rocksalt yttrium nitride (space group Fm-3m, cubic), -1.6% biaxial strain in the (110) plane by DFT (LDA) -> lowest q = 0 optical phonon frequency ν_opt (minus sign if imaginary) 171.5 cm⁻¹
CaIrP (space group P-6m2) by PET-OMat-S (machine-learned potential) -> lowest q = 0 optical phonon frequency ν_opt (minus sign if imaginary) 131.8 cm⁻¹
ZrCaSiGeO₇ (space group P1, triclinic), -2.4% biaxial strain in the (001) plane by HSEsol -> calculated lowest direct bandgap 6.426 eV
Cd2Be2SeTe3 (space group P3m1) by GLLB-SC -> directionally averaged hole effective mass (harmonic mean) 0.341 m_0
aluminum monotelluride (AlTe) (space group Fm-3m, cubic), +1.5% uniaxial strain along [001] by DFT (r2SCAN) -> crystallographic density D_x 5.105 g/cc, average nearest-neighbour interatomic distance 2.912 Å, smallest first-neighbour distance of aluminum 2.912 Å, longest Al bond length in the first coordination shell 2.964 Å, mean strain normal to the load axis -0.288 %
orthorhombic tridymite (SiO2) (space group C2221), +2.4% biaxial strain in the (010) plane by MACE-MPA-0 (machine-learned potential) -> average volume per atom 16.5 A^3/atom [measured: unstrained SiO2 (C2221): volume 15.08 Å³/atom (diffraction)]
Gd2W2O7 (space group I41/a) by r2SCAN+U -> ab-plane hole mass 1.5 m_0, effective mass of holes in the c direction 4.7 m_0
BaMg4Zn2 (space group Cmmm) by DFT (r2SCAN) -> real part ε_1 of the complex permittivity for 633 nm light -14, imaginary permittivity ε″ at 633 nm 12
NpP₂S₆ (space group P4₂/m, tetragonal) by r2SCAN+rVV10 -> average volume per atom 25.2 A^3/atom
Sn₂Ir₅ (space group P4/mmm, tetragonal) by MACE-MPA-0 (machine-learned potential) -> elastic constant C44 74.39 GPa, ν (Hill average) 0.352, isotropic aggregate V_P 4.056 km/s, v_t (polycrystal) 1.939 km/s, Θ_D (elastic) 250.5 K
AlIn₂Pt₂PdHf₃ (space group Amm2, orthorhombic) by DFT (r2SCAN) -> reflectance at a wavelength of 450 nm 54 %, reflectance at a wavelength of 550 nm 55 %, reflectance at a wavelength of 633 nm 54 %, reflectance at a wavelength of 650 nm 53 %
Ni₇Sb₃ (space group C2/m, monoclinic) by DFT (r2SCAN) -> electronic density of states N(E_F) with SO coupling 0.63 per eV per atom